Calculated properties

At the r2SCAN level, rhombohedral Co2Te3 in R-3c shows a T_Curie of 384 K, a magnetic ordering temperature in the mean-field approximation of 483 K, a Curie–Weiss θ of 483 K and a spin wave (SW) bandwidth W_SW of 511 meV.

At the r2SCAN level, monoclinic Sr2AgP2O8 in C2/m shows a heat capacity per unit mass at constant volume and 298 K of 0.482 J/(g K).

At the r2SCAN level, hexagonal SnIn5Sr3Ba2 in P-6m2 shows a lightness (L*) of 80, an a* (CIELAB colour) of -3, a CIE b* of 7 and a colour coordinate C* (CIELAB) of 7.

At the PBEsol level, W2Al2S3O5 in P1 shows a mean nearest-neighbour (NN) distance of sulfur for a coordination number of 3 of 2.334 Å.

At the r2SCAN+rVV10 level, Sn2SiF8 in C2/m shows a convex hull distance ΔE_hull of 25 meV per atom, an E_coh per atom of 4.60 eV atom⁻¹, a D_calc of 4.18 g/cm3 and a formation enthalpy with spin-orbit coupling of -2.883 eV atom⁻¹.

According to r2SCAN+SOC, conduction-band electrons in orthorhombic MgSr2AsP in Cmc2_1 has a thermoelectric power at 600 K and a carrier density of 1e+18 cm⁻³ of -508 μV K⁻¹, a thermoelectric power at 600 K and a carrier density of 1e+19 cm⁻³ of -313 μV K⁻¹, a thermoelectric power at 600 K and a carrier density of 1e+20 cm⁻³ of -147 μV K⁻¹ and a thermoelectric power at 600 K and a carrier density of 1e+21 cm⁻³ of -69 μV K⁻¹.

At the r2SCAN+rVV10 level, a film of In(101) on SrF2(110) (remark: this method failed a lab check: a work of adhesion's change between two substrates) shows a work of interfacial separation per unit area of 0.40 J/m², an interfacial work of adhesion (bounded above by 2γ of the metal) of 0.40 J/m² and a contact angle of 103 °.

At the r2SCAN level, trigonal TaZr2C3 in P-3m1 shows a bulk modulus B of 265 GPa.

According to r2SCAN, the (121) facet of orthorhombic CdMgPbO4 in Imma (on: cation) (remark: with the H2O and NH3 split) has a relative energy of adsorption ΔE_ad(H2O) − ΔE_ad(NH3) at a surface metal or metalloid ion of -0.47 eV.

At the r2SCAN level, cubic MoZr3N6 in Ia-3 shows a magnetic moment per atom of 0.0 μB/atom.

According to r2SCAN, the (100) facet of tetragonal Rh5TiSc2B2 in P4/mbm (outermost layer B, subsurface Rh) has a work function φ of 4.8 eV.

At the r2SCAN level, trigonal BaZnBe2B2O6F2 in P-3 shows a % change in a per 1% change in cell volume of 0.12 and a Δc/c (%) per 1% ΔV/V of 0.76.

At the r2SCAN level, Au7Zn2 in P-3m1 shows a free-carrier plasma frequency of 8.03 eV, a root-mean-square Fermi velocity of 12.2 ×10⁵ m/s, an electrical resistivity times electron MFP of 9.51 ×10⁻¹⁶ Ω m², a minimum unscreened plasma frequency of 7.17 eV, a Drude plasma energy (maximum over directions) of 8.43 eV and a ρ × λ (best axis) of 8.85 ×10⁻¹⁶ Ω m².

According to HSE06+SOC, conduction-band electrons in orthorhombic BiSbS3 in Pnma has a (PF/τ)_max (300 K) of 6.3 ×10¹⁰ W/(m K² s), a (PF/τ)_max (600 K) of 13 ×10¹⁰ W/(m K² s) and a (PF/τ)_max (900 K) of 17 ×10¹⁰ W/(m K² s).

At the PBEsol level, tetragonal GaCd2LiS4 in I-42m (+3% biaxial strain in the (001) plane, other dimensions held) shows an energy difference ΔE with respect to the unstrained lattice of 12.69 meV per atom and an average of the two in-plane principal stresses (tension taken as positive) of 2.863 GPa.

According to r2SCAN with HSE06 band edges, Al incorporated on the Zn sublattice in orthorhombic Zn2MgS3 in Imm2 has a (1+/0) donor level above the valence band of 3.64 eV and a (1+/0) donor level below the conduction band of 0.05 eV.

At the r2SCAN+U level, Ga2V3O8 in C2/c shows a mean onsite force constant of the gallium atoms of 329 N/m, a mean onsite force constant of the vanadium atoms of 322 N/m and a mean onsite force constant of the oxygen atoms of 239 N/m.

At the r2SCAN level, the Mössbauer signal from 193Ir nuclei in cubic Ir2TaLi in Fm-3m shows an isomeric shift of iridium referred to Ir metal of 0.96 mm/s and a ΔE_Q(Ir) of 0.00 mm/s.

At the PBE0 level, tetragonal Ti2Na2Sb2O in I4/mmm shows a θ_D of 334 K. Measurements on it find a Debye temperature of 209 K (calorimetric, low-temperature heat capacity fit).

According to HSE06, tetragonal SnPt2HfCa in I-4m2 has a mean density of states in a window of roughly ±0.2 eV centred on E_F of 0.509 states/eV per atom.

At the r2SCAN level, the (201) facet of monoclinic NbHfO4 in C2/m shows a surface ionization potential of 5.0 eV.

At the r2SCAN shifted to the HSE06 gap level, trigonal Pb3Zn3PoO14P2 in P321 shows a n_⊥c (λ = 589 nm) of 2.03 and a refractive index along the c axis at 589 nm of 2.02.

According to r2SCAN, monoclinic CdMgTeSe in Cm (4 + 4 superlattice) has a mean nearest-neighbour (NN) distance of selenium for a coordination number of 6 of 2.844 Å and a mean nearest-neighbour (NN) distance of tellurium for a coordination number of 6 of 2.982 Å.

At the r2SCAN level, Er3Al5O12 garnet shows a shortest Al–O distance of 1.76 Å and a shortest Er–O distance of 2.29 Å.